Computed values

crystal; space group; system; experiment; functional; remark; result
K2OsNbO6; Fm-3m; -; -; r2SCAN; -; "maximum atomic magnetic moment μ_max 1.01 Bohr magnetons; magnetisation μ_0M 0.00 T; abs(P(E_F)) 0.0 %; energy of the lowest non-ferromagnetic order relative to the ferromagnetic state -196 meV per magnetic atom"
TlIn3Br4; Pmmn; -; -; optB86b-vdW; -; formation energy -0.7 eV per atom
YPt2Al; P63/mmc; -; -; r2SCAN; -; cell volume per atom 19 Å^3/atom
K2S11Si5; P1; gap: HSE06, wavelength: 589, thickness: 500; -; r²SCAN+rVV10; -; calculated Kane energy E_P of the lowest direct interband transition 0.07 eV
B6La; Pm-3m; +1% uniaxial strain parallel to [001]; -; PBEsol; -; "D(E) averaged from about 0.2 eV below to about 0.2 eV above E_F 0.132 states/eV per atom; E(ε) − E(0) 1.478 meV atom⁻¹; applied uniaxial stress (σ > 0 for tension) 4.705 GPa"
RuTa2W; P4/mmm; -; -; r2SCAN; -; cell volume per atom 16 Å^3/atom
CsGePtRb(10-10); P3m1; -; -; r²SCAN+rVV10; -; E_surf 0.3 J/m²
AlHS2; Cmc21; -; -; r²SCAN+rVV10; -; formation energy -0.8 eV per atom
BeB; Pm-3m; no spin; -; PBE; -; formation energy 0.7 eV per atom
B2CoFe; Pmn21; Al dopant on a Fe site, doped with 12.5% aluminum; -; PBEsol; -; "D(E) averaged from about 0.4 eV below to about 0.4 eV above E_F 0.561 states/eV per atom; spin polarization P close to the Fermi level -24.44 %; total spin magnetic moment of the cell 3 Bohr magnetons; highest spin moment of any atom 1.014 Bohr magnetons"
4H-CSi; -; (11-20) biaxial strain, ε = +1%; unstrained CSi (4H, P63mc): electron mass = 0.4 m_e (per valley with 3 valleys, used for Richardson constant on (0001)); GFN1-xTB (tight binding); -; effective mass of electrons 0.54 mₑ
Cu2Se3Tl3; P4mm; wavelength: 633, thickness: 10; -; r²SCAN, for the best-conducting or the mean polarisation; -; lowest plasmon resonance energy (max-conductivity or avg. polarization) 0.97 eV
Cs2MnTe2; C2/c; Cu dopant on a Mn site, substitution level 1/6; -; r2SCAN; -; "total spin magnetic moment of the cell 4 Bohr magnetons; highest spin moment of any atom 4.347 Bohr magnetons"
B4Fe2Nd3Ni9; P6/mmm; -; -; r2SCAN; 4f moments left out; "maximum atomic magnetic moment μ_max 3.00 Bohr magnetons; magnetisation μ_0M 0.29 T; abs(P(E_F)) 27 %; energy of the lowest non-ferromagnetic order relative to the ferromagnetic state 42.1 meV per magnetic atom"
CaN2; Pa-3; -; -; r2SCAN; -; "mass per unit volume 2.62 g/cm3; energy relative to competing phases 103 meV atom⁻¹; cohesive energy 4.43 eV per atom"
Al5CeSc4; R-3m; -; -; r2SCAN; -; "maximum atomic magnetic moment μ_max 0.82 Bohr magnetons; magnetisation μ_0M 0.00 T; abs(P(E_F)) 0.0 %; energy of the lowest non-ferromagnetic order relative to the ferromagnetic state -6 meV per magnetic atom"
RbLiBeCl4; I-4; -; -; PBE; -; "mass per unit volume 2.07 g/cm3; energy relative to competing phases 10 meV atom⁻¹; cohesive energy 3.45 eV per atom"
Fe4Li2S7; P1; -; -; r2SCAN; -; cell volume per atom 20 Å^3/atom
SiZr2; I4/mcm; -; -; r²SCAN, harmonic; -; "frequency of the lowest-lying optic mode at the Brillouin-zone centre (r²SCAN, imaginary taken as negative) 151 cm-1; r2SCAN frequency of the highest-lying Γ phonon before the LO-TO correction 339 cm-1; r2SCAN minimum phonon frequency ω_min over cell-doubling modes (< 0 if imaginary) 107 cm-1; most negative vibrational frequency with the r2SCAN meta-GGA (0 if all frequencies are real) 0 cm-1; highest r2SCAN phonon frequency 340 cm-1; average phonon frequency (r2SCAN) 212 cm-1"
BrF5Sn2Sr; P4mm; -; -; r²SCAN+rVV10; -; formation energy -2.8 eV per atom
HfNbC2; P4/mmm; -; -; PBEsol; -; cell volume per atom 12 Å^3/atom
BiSn2Se3Br; Cm; -; -; r²SCAN+rVV10; -; net spin moment 0.0 μ_B/atom
rutile GeO2; P42/mnm; -; volume = 9.21 Å³/atom (diffraction); LDA; -; cell volume per atom 9 Å^3/atom
Ce2O6Zr; P-3m1; -; -; PBEsol; doubtful; effective mass of electrons 4.86 mₑ